| Compound | Space group | System | Functional | Result | expt. |
|---|---|---|---|---|---|
| La2NiAu3 | Pmm2 | - | r²SCAN | energy above hull 44 meV/atom; cohesive energy 4.52 eV/atom; states at Fermi level 0.72 per eV per atom; unenhanced Sommerfeld coefficient 10.14 mJ/(mol K²); density 11 g/cm³; formation energy with spin-orbit coupling -0.734 eV/atom | - |
| FeSi | C2/m | double counting: fixed, bands: pbesol, kelvin: 600 | PBEsol+DMFT at 600 K with a fixed double counting, paramagnetic | paramagnet's gap by DMFT 0.0 eV; mass enhancement by DMFT 2.00; electronic heat capacity coefficient γ by DMFT, per formula unit 13.4 mJ/(mol K²); paramagnet's largest lasting local moment along one axis by DMFT 1.00 μB; largest instantaneous local moment along one axis by DMFT 1.89 μB | FeSi (P213): band gap = 0.06 eV (electrical transport); FeSi (cubic, P213): Sommerfeld coefficient = 5.1 mJ/(mol K²) (linear term below 0.1 K, from defect-induced carriers) |
| MoPt3 | Pm-3m | -0.75% biaxial strain in the (001) plane | PBEsol+DMFT | electronic heat capacity coefficient γ 22.124 mJ/(mol K²) | - |
| Ta4Nb5V | #123 | - | r²SCAN | energy above hull 39 meV/atom; cohesive energy 6.85 eV/atom; states at Fermi level 1.28 per eV per atom; unenhanced Sommerfeld coefficient 30.1 mJ/(mol K²); density 11.62 g/cm³; formation energy with spin-orbit coupling 0.012 eV/atom | - |
| HfIrNi2Ge2 | #99 | - | PBEsol+DMFT | electronic heat capacity coefficient γ 12.432 mJ/(mol K²) | - |
| CoIr3Pt8 | #12 | - | PBEsol+DMFT | electronic heat capacity coefficient γ 78.23 mJ/(mol K²) | - |
| NbGeP | #129 | - | PBEsol+DMFT | electronic heat capacity coefficient γ 2.307 mJ/(mol K²) | - |
| Pt5Al3 | #65 | - | r²SCAN | lowest optical phonon at the zone centre (negative if imaginary) 42.35 cm⁻¹; mean linear thermal expansion coefficient at 300 K 10.59 10⁻⁶/K; mean Grüneisen parameter at 300 K 2.671; heat capacity at constant pressure at 300 K 192.88 J/(mol K); entropy at 298.15 K 282.80 J/(mol K) | - |
| RhPtGe2 | Pmn21 | (010) surface, 5.5 Å film | PBEsol+DMFT | electronic heat capacity coefficient γ 5.828 mJ/(mol K²) | - |
| Sc2Ru5AlB2 | #127 | - | r²SCAN | energy above hull 0.0 meV/atom; cohesive energy 6.19 eV/atom; states at Fermi level 0.78 per eV per atom; unenhanced Sommerfeld coefficient 18.4 mJ/(mol K²); density 8.19 g/cm³ | - |
| Sc3NiZn | #63 | - | r²SCAN | energy above hull 61 meV/atom; cohesive energy 3.95 eV/atom; states at Fermi level 0.70 per eV per atom; unenhanced Sommerfeld coefficient 8.25 mJ/(mol K²); density 4.62 g/cm³ | - |
| Ta2NbC3 | #71 | - | r²SCAN | energy above hull 13 meV/atom; cohesive energy 8.21 eV/atom; states at Fermi level 0.31 per eV per atom; unenhanced Sommerfeld coefficient 4.32 mJ/(mol K²); density 12.17 g/cm³; formation energy with spin-orbit coupling -0.668 eV/atom | - |